KBa2Ta3O10 (Amm2) was studied in r2SCAN+rVV10, where its density equals 7.03 g/cm³, its energy above competing phases equals 40 meV/atom and its cohesive energy equals 6.89 eV/atom.
LaAgAl2 (P4/nmm) was studied in GGA-PBEsol, where its density equals 5.934 g/cm³, its mean distance to the nearest neighbour equals 2.993 Å, its lattice constant a equals 4.954 Å, its lattice constant c equals 6.859 Å and its mean distance from the Al site to its first shell of neighbours equals 3.007 Å.
PbSb2O6-type SrSb2O6 was studied in r²SCAN, where its calculated least direct gap equals 4.02 eV.
Within PET-MAD-S 1.6+D3(BJ) (machine-learned potential), a two-dimensional crystal of ordered InSe0.5S0.5 (P63mc) (2 layers) is found to have a cleavage energy of 0.31 J/m2.
Within r2SCAN, from the optical spectrum, LiMgPdSi (F-43m) is found to have a plasma energy of the free electrons of 6.53 eV.
Within a learned potential, quasi-harmonic to first order, on a structure that the potential relaxed and DFT didn't, MgSnF6 (R-3) is found to have a mean linear thermal expansion at 300 K by a learned potential of 32.3 10⁻⁶/K, a mean Grüneisen parameter at 300 K by a learned potential of 0.60, a thermal pressure coefficient at 300 K by a learned potential of 1.48 MPa/K, a thermal expansion along a at 300 K by a learned potential of 51.2 10⁻⁶/K, a thermal expansion along b at 300 K by a learned potential of 51.2 10⁻⁶/K and a thermal expansion along c at 300 K by a learned potential of -5.4 10⁻⁶/K.
Experiment gives Sc2S3 (Fddd) a density of 2.917 g/cm³ (x-ray) and a cohesive energy of 5.71 eV per atom (heats of formation). Within r²SCAN, Sc2S3 (Fddd) is found to have a density of 2.89 g/cm³, an energy above competing phases of -126 meV/atom and a cohesive energy of 5.58 eV/atom.
LiBGeSe4 (I-4) was studied in GGA-PBEsol, where its bulk modulus equals 35 GPa.
AuScGe2Se4 (I4/mmm) was studied in r2SCAN+rVV10, where its volume equals 21.7 Å³/atom.
L12 TiPd3 was studied in GGA-PBEsol, where its mean Fermi velocity equals 2.525 10⁵ m/s, its Drude plasma energy (mean over directions) equals 2.603 eV and its resistivity times mean free path, ρλ (mean over directions) equals 32.34 10⁻¹⁶ Ω m².
As measured, YZn (Pm-3m) has a volume of 22.56 Å³/atom (diffraction). B2 YZn (Pm-3m) was studied in SevenNet-0 (machine-learned potential), where its volume equals 23.0 Å³/atom.
GaSb containing 10^20.6 Zn atoms/cm³, grown at 700 °C and anion richness 0.8 (0 = anion-poor, 1 = anion-rich) was studied in VASP (PBEsol with hybrid band edges), where its log10 of the holes per cm³ equals 20.57.
Cs2AgF6 (I4/mmm) (no spin) was studied in r2SCAN+rVV10, where its density equals 4.60 g/cm³, its cohesive energy equals 3.16 eV/atom and its states at Fermi level equals 1.057 per eV per atom.
Ir2In2B (Immm) was studied in r²SCAN, where its net moment equals 0.00 μB/atom.
Pb2MgF6 (Aea2) was studied in HSE, where its energy of formation equals -2.81 eV/atom.
When KCoO2 (P4/nmm) is measured, the volume is 14.36 Å³/atom (diffraction). Within r2SCAN+rVV10, KCoO2 (P41212) is found to have a volume of 14.9 Å³/atom.
Within r²SCAN, MgCd2Zn3O6 (Cm) (at 15 GPa) is found to have a lattice constant a of 12.13 Å, a lattice constant b of 3.236 Å, a lattice constant c of 7.577 Å, a density of 6.231 g/cm³, a mean distance to the nearest neighbour of 1.946 Å and a shortest distance from O to its first shell of neighbours of 1.900 Å.
GaAlTeO6 (P312) was studied in GGA-PBE, where its volume equals 10.4 Å³/atom.
SrPbLuTaO6 (R3) was studied in r²SCAN, where its electronic permittivity by r2SCAN equals 4.79.
CuFe2InSe4 (I-42m) was studied in r²SCAN, where its calculated band gap equals 0.19 eV.
ZrPtGe (F-43m) (-3% uniaxial strain along [110], other dimensions held) was studied in SevenNet-l3i5 (machine-learned potential), where its lowest optical phonon at the zone centre (negative if imaginary) equals 174.8 cm⁻¹.
Within PBE+D3(BJ), HfZrS3Se (P3m1) is found to have a calculated widest gap near the Fermi level of 0.406 eV and a calculated gap between filled and empty levels of 0.406 eV.
ThNF (R-3m) (temperature: 300) was studied in r²SCAN, where its lattice thermal conductivity in its best direction at 300 K by the Boltzmann equation in r2SCAN equals 10.32 W/(m K), its lattice thermal conductivity in r2SCAN at 300 K in the worst direction equals 4.70 W/(m K), its ratio of the lattice thermal conductivity in r2SCAN at 300 K in the best direction to that in the worst equals 2.2, its mean lattice thermal conductivity with one isotope of each element at 300 K by the Boltzmann equation in r2SCAN equals 8.44 W/(m K), its mean width of the phonons, as a share of their frequency, in r2SCAN at 300 K equals 1.6 % and its share of the lattice thermal conductivity that is tunnelling between modes at 300 K by the Boltzmann equation in r2SCAN equals 2 %.
calcite-type MgCO3 (+1% biaxial strain in the (0001) plane) was studied in GGA-PBEsol, where its calculated band gap equals 5.00 eV.